Computed values

Within HSE06, CdW2O2S5 [C2, No. 5] is found to have a computed smallest direct gap of 2.45 eV.
Within LDA, CdAl2S4 [Fd-3m] (on the lattice of ZnAl2S4) is found to have a computed bandgap energy of 2.47 eV. Experimentally, unstrained CdAl2S4 (I-4) has a band gap of 3.82 eV (single crystal, 295 K, transmittance and reflectance).